r2SCAN meta-GGA gives orthorhombic CaMgSi$_{2}$ (Pnma, no. 62) a quadrupole coupling size (Mg) of 2.73 MHz and a highest NQR line (Mg) of 0.755 MHz.
r2SCAN meta-GGA gives La4AuAl (P21/m) an electrons per atom (filled shells, La 5d) of 2.3, a band centre from the Fermi level (filled shells, La 5d) of -1.38 eV, an electrons per atom (filled shells, La 4f) of 0.1, a band centre from the Fermi level (filled shells, La 4f) of -1.13 eV, an electrons per atom (filled shells, Au 5d) of 9.5 and a band centre from the Fermi level (filled shells, Au 5d) of -4.86 eV.
As measured, C10H16N4O4 (P21/c) at ambient pressure has a volume of 9.65 Å³/atom (diffraction). HSE06+D3(BJ) predicts that monoclinic C$_{10}$H$_{16}$N$_{4}$O$_{4}$ (P2$_{1}$/c, no. 14) (at 3 GPa) has a volume of 8.2 Å³ per atom.
r2SCAN meta-GGA predicts that a C$_{O}$-V$_{O}$ pair in monoclinic zirconia (P2$_{1}$/c, no. 14) has a transition level above valence band (0/-1) of 3.59 eV and a transition level above valence band (-1/-2) of 4.00 eV.
r2SCAN meta-GGA gives hexagonal HfV$_{4}$S$_{8}$ (P6$_{3}$/mmc, no. 194) a cohesive energy with spin-orbit coupling of 4.95 eV/atom.
PET-MAD-S 1.6 (machine-learned potential) gives rhombohedral Ag$_{2}$CdSnBr$_{6}$ (R3, no. 146) a bulk modulus of 34 GPa.
r2SCAN+rVV10 gives InIrCl6 (C2) a hole mass (along a) of 1.5 m_e, a hole mass (normal to the ab plane) of 2.3 m_e and a hole mass (along b) of 7.4 m_e.
PET-OMAD-S+D3(BJ) (machine-learned potential) predicts that a two-dimensional (2D) nanosheet of monoclinic HfZrS$_{2}$Se$_{2}$ (C2/m, no. 12) (2-layer) has a cleavage energy of 0.73 J/m².